Calculated properties

Li2HfSe2S (Immm) by DFT (r2SCAN) => mean atomic volume 19.5 Å3/atom
BaSi2 (I4_1/amd) by r2SCAN+rVV10 => mean atomic volume 25.5 Å3/atom [expt.: BaSi2 (P-3m1): volume 25.20 Å³/atom (diffraction)]
CaCoN (P4_2/mmc) by DFT (r2SCAN) => mean atomic volume 14.9 Å3/atom
Ni5Cu4Be4Ge (P4/mmm) by DFT (r2SCAN) => mean atomic volume 10.1 Å3/atom
FeCo4Al3 (P4/mmm) by DFT (r2SCAN) => mean atomic volume 11.4 Å3/atom
CoMnO2(BO3) (P2_1/c) by r2SCAN+U => mean atomic volume 9.1 Å3/atom
CaScO(AsO4) (C2/c) by DFT (r2SCAN) => mean atomic volume 13.0 Å3/atom
W3Al (Fm-3m) by DFT (r2SCAN) => mean atomic volume 15.5 Å3/atom
Al4AsBi3 (R3m) by optPBE-vdW => mean atomic volume 30.9 Å3/atom
V4W3Rh (Pmmm) by DFT (r2SCAN) => mean atomic volume 14.2 Å3/atom
tetragonal Pt2Si by MS2 => mean atomic volume 15.2 Å3/atom [expt.: volume 15.49 Å³/atom (diffraction)]
Ba8RhPd2In (P2/m) by DFT (r2SCAN) => mean atomic volume 47.1 Å3/atom